Hf3ZrCN3 (space group Pm-3m) / DFT (PBEsol) / volume 11.7 Å³ per atom
AlB2-type CrB$_2$, +2.25% (11$\bar{2}$0) biaxial strain / MACE-MPA-0 (machine-learned potential) / volume 7.8 Å³ per atom [expt.: unstrained CrB2 (P6/mmm): volume = 7.82 Å³/atom (diffraction)]
C$_8$H$_{24}$Cl$_2$S$_2$Sb$_2$Sn (space group No. 14) / r2SCAN+rVV10 / volume 11.3 Å³ per atom
ZrNbAg12Sb2 (space group I4/mmm) / r2SCAN meta-GGA / volume 18.9 Å³ per atom
ReFeRhGe (space group No. 216) / MACE-MPA-0 (machine-learned potential) / volume 13.9 Å³ per atom
RbKCaH$_4$ (space group No. 107) / r2SCAN meta-GGA / volume 20.4 Å³ per atom
Rb$_2$CrF$_4$ (space group No. 139) / HSE06 hybrid DFT / volume 18.2 Å³ per atom
ZnAl$_2$Br$_8$ (space group No. 12) / r2SCAN+rVV10 / volume 30.1 Å³ per atom
MgAlCrO$_4$ (space group No. 74) / r2SCAN+U / volume 9.9 Å³ per atom
Sc2O2S (space group P-3m1) / DFT (PBEsol) / volume 13.2 Å³ per atom [expt.: Sc2O2S (P63/mmc): volume = 13.43 Å³/atom (diffraction)]
TaRuVN3 (space group P3) / PET-OMat-S (machine-learned potential) / volume 10.6 Å³ per atom
Ti$_2$NbVO$_8$F$_2$ (space group No. 8) / PET-OMAD-S (machine-learned potential) / volume 15.0 Å³ per atom
LuIrSi$_3$ (space group No. 107) / DFT (PBEsol) / volume 16.4 Å³ per atom
La4BiAsSb2 (space group P2/m) / N12 / volume 32.7 Å³ per atom
CdAg$_5$ (space group No. 123) / DFT-LDA / volume 16.6 Å³ per atom
WC-type MoN / HSE06 hybrid DFT / volume 9.8 Å³ per atom [expt.: MoN (P63mc): volume = 10.01 Å³/atom (diffraction)]
LuNiSi3 (space group Cmmm) / r2SCAN meta-GGA / volume 15.6 Å³ per atom
FrRb3Se2 (space group P-4m2) / r2SCAN+rVV10 / volume 44.8 Å³ per atom
Sr$_2$PtAl (space group No. 160), [11$\bar{2}$0] axis strained uniaxially by -2% / MACE-MPA-0 (machine-learned potential) / volume 33.8 Å³ per atom
InIrO (space group R-3), no spin / r2SCAN meta-GGA / volume 15.0 Å³ per atom
Cd$_4$SSe$_2$Te (space group No. 160) / r2SCAN meta-GGA / volume 29.5 Å³ per atom
TlPuSn$_2$Cl$_8$ (space group No. 2) / r2SCAN+U / volume 32.5 Å³ per atom
SrPbO$_2$ (space group No. 99) / vdW-DF3-opt1 / volume 17.5 Å³ per atom
Na$_2$Li$_3$FeO$_4$ (space group No. 58) / r2SCAN+U / volume 10.7 Å³ per atom